Calculated properties

a hybrid's calculation of manganese's light (HSE06 ΔSCF on r2SCAN+U's structure, scaled to measurement) predicts that BeP<sub>4</sub>Si<sub>2</sub>Zn [I-4, #82] (ion: Mn2+, site: Zn) (remark: relaxed in a mixed state, so perhaps too high) has an emission energy E<sub>em</sub> of Mn²⁺ of 1.55 eV.
a hybrid's calculation of manganese's light (HSE06 ΔSCF on r2SCAN+U's structure, scaled to measurement) predicts that F<sub>4</sub>O<sub>20</sub>SbSr<sub>8</sub>Ta<sub>3</sub>Zn<sub>4</sub> [P-1, #2] has an emission energy E<sub>em</sub> of Mn²⁺ of 1.44 eV.